Computed values

VTaCSe2 [P3m1] (+0.75% biaxial strain in the (11-20) plane) was studied in vdW-DF-C09, where its calculated band gap equals 0.00 eV.
Sc6Al2CO [No. 225] was studied in r2SCAN, where its volume equals 17.4 Å³ per atom.
Within HSE06, P substituting for Se (site 3 of 3) in Mg3Zn5S5Se3 [Pm] (1 in 6) is found to have a calculated gap between filled and empty levels of 0.000 eV.
Within r2SCAN+rVV10, Ba3Al2As4 [No. 15] is found to have an elastic constant (C44) of 19.5 GPa, an elastic constant (C55) of 15.9 GPa, an elastic constant (C66) of 26.6 GPa, an elastic constant (C15) of -12.3 GPa, an elastic constant (C25) of -2.3 GPa and an elastic constant (C35) of 11.9 GPa.
Within r2SCAN+D3(BJ)-ATM, VSe2 [No. 160] is found to have a largest spin moment on one atom of 1.107 μB.
Within r2SCAN, TaRh6Ir [No. 123] is found to have a nearest neighbours (Rh–Rh) of 2.69 Å, a nearest neighbours (Rh–Ir) of 2.71 Å and a nearest neighbours (Ta–Rh) of 2.72 Å.
CsIn2AcBr6 [No. 146] was studied in r2SCAN+rVV10, where its field gradient Vzz (Cs) equals 5.88 ×10²¹ V/m², its field gradient's asymmetry (Cs) equals 0.00, its quadrupole coupling size (Cs) equals 0.488 MHz, its highest NQR line (Cs) equals 0.105 MHz, its field gradient Vzz (Ac) equals 7.37 ×10²¹ V/m² and its field gradient's asymmetry (Ac) equals 0.00.
Co2B [No. 140] (at 300 K) was studied in r2SCAN, where its cubic forces at classical thermal displacements percent of harmonic equals 14, its four phonon percent of heat carrying phonons scattering equals 13 and its tunnelling percent of conductivity equals 1.
Within r2SCAN, LaCrAl5 [No. 123] is found to have a field gradient Vzz (La) of -4.79 ×10²¹ V/m², a field gradient's asymmetry (La) of 0.00, a quadrupole coupling size (La) of 23.9 MHz, a highest NQR line (La) of 5.12 MHz, a field gradient Vzz (Cr) of -0.86 ×10²¹ V/m² and a field gradient's asymmetry (Cr) of 0.00.
Within r2SCAN+rVV10, for the best-conducting or the mean polarisation, Sc2BiTe [No. 57] (remark: above a zero of ε1 at 0.84 eV that is too damped to count) is found to have an energy of the lowest plasmon for the best-conducting or the mean polarisation of 16.24 eV.
Within r2SCAN, Ta3VW6 [P21/m] is found to have a mean Bader charge (Ta) of 0.70 e, a mean Bader charge (V) of 0.81 e and a mean Bader charge (W) of -0.49 e.
Within PBEsol, Ti8AlSb2 [No. 12] is found to have a density of states within about 0.4 eV of the Fermi level of 1.103 states/eV per atom, a shear modulus (Hill average) of 32.24 GPa, a Young's modulus (Hill average) of 88.36 GPa, a Poisson's ratio (Hill average) of 0.370, a longitudinal speed of sound in a polycrystal of 5.229 km/s and a transverse speed of sound in a polycrystal of 2.374 km/s.
the LuMg(100)/ZnGeAs2(100) interface was studied in r2SCAN+rVV10, where its shortest distance across equals 2.62 Å and its interface dipole equals -1.27 eV.
Zr5TiZn4 [No. 123] was studied in r2SCAN, where its electrons per atom (filled shells, Zr 4d) equals 3.4, its band centre from the Fermi level (filled shells, Zr 4d) equals -1.52 eV, its electrons per atom (filled shells, Ti 3d) equals 2.9, its band centre from the Fermi level (filled shells, Ti 3d) equals -0.94 eV, its electrons per atom (filled shells, Zn 3d) equals 9.9 and its band centre from the Fermi level (filled shells, Zn 3d) equals -7.19 eV.
Within r2SCAN+rVV10, Sr4P2Se [No. 227] is found to have a vibrational free energy (50 K) of 25 meV/atom, a vibrational free energy (100 K) of 20 meV/atom, a vibrational free energy (200 K) of -4 meV/atom, a vibrational free energy (298 K) of -39 meV/atom, a vibrational free energy (600 K) of -189 meV/atom and a vibrational free energy (1000 K) of -449 meV/atom.
Within r2SCAN+rVV10, amorphous Ge30Se61Te9 (remark: a learned potential made the glass) is found to have a mean Born charge (Ge) of 2.39 e, a mean Born charge (Se) of -1.21 e and a mean Born charge (Te) of 0.22 e.
Within r2SCAN+rVV10 with HSE06 band edges, In on Cd's site in Mg2Cd2TeSe3 [C2] (in the growth that favours it most) (remark: further charges may be stable) is found to have a formation energy with Fermi level at valence band top (charge +1) of -1.32 eV and a formation energy with Fermi level at valence band top (charge -1) of 3.21 eV.
In experiments on C6H3Cl2NO2 (P21/m) at ambient pressure, the volume is 13.26 Å³/atom (293 K, diffraction). C6H3Cl2NO2 [P21/m] (at 4 GPa) was studied in HSE06+D3(BJ), where its volume equals 10.5 Å³ per atom.
Within r2SCAN, a neutral Ca vacancy in CaB2C2 [I4/mcm] (Ca-rich) is found to have a unrelaxed formation energy of 5.88 eV.
Within PBEsol, BaSr2CaSe4 [No. 65] (+1.5% biaxial strain in the (010) plane, other dimensions held) is found to have a lowest optical phonon at the zone centre (negative if imaginary) of 62.46 cm⁻¹, a mean electronic relative permittivity of 5.509 and a long-wavelength refractive index (mean over directions) of 2.347.
C12H8CoN10 [No. 12] was studied in r2SCAN+rVV10, where its nearest neighbours (C–H) equals 1.08 Å, its nearest neighbours (C–N) equals 1.17 Å, its nearest neighbours (N–N) equals 1.32 Å and its nearest neighbours (Co–N) equals 1.92 Å.
Within r2SCAN, LaY6Sc [No. 123] is found to have a states at the Fermi level per eV per atom of its element (La 5d) of 0.62, a states at the Fermi level per eV per atom of its element (La 4f) of 0.10, a states at the Fermi level per eV per atom of its element (Y 4d) of 0.91 and a states at the Fermi level per eV per atom of its element (Sc 3d) of 1.16.
AgAl5S8 [No. 216] was studied in r2SCAN, where its electronic permittivity equals 5.95, its ionic permittivity equals 4.92, its refractive index equals 2.44, its birefringence equals 0.000, its reflectance below the gap equals 0.175 and its electronic polarisability equals 38.5 Å³ per formula unit.
Within PBEsol, ScNiLiAl [No. 216] (remark: without LO-TO splitting) is found to have a highest zone-center phonon frequency of 437 cm⁻¹.